Computed values

rock-salt NaCl (Fm-3m), at 4 GPa; DFT (PBEsol); mean linear thermal expansion coefficient at 300 K: 21.63 10⁻⁶/K; mean Grüneisen parameter at 300 K: 1.442; heat capacity at constant pressure at 300 K: 48.12 J/(mol K); entropy at 298.15 K: 63.20 J/(mol K) [measured: NaCl (Fm-3m) at ambient pressure: linear thermal expansion coefficient 39.7 10⁻⁶/K (300 K), Grüneisen parameter 1.63 (298 K, thermal expansion), heat capacity 51.4 J/(mol K) (298 K); NaCl (halite, Fm-3m) at ambient pressure: standard entropy 72.5 J/(mol K) (298 K)]
perovskite KZnF3 (Pm-3m); DFT (PBEsol); mean linear thermal expansion coefficient at 300 K: 15.81 10⁻⁶/K; mean Grüneisen parameter at 300 K: 1.366; heat capacity at constant pressure at 300 K: 115.15 J/(mol K); entropy at 298.15 K: 150.20 J/(mol K) [measured: linear thermal expansion coefficient 15 10⁻⁶/K (295 K, X-ray diffraction)]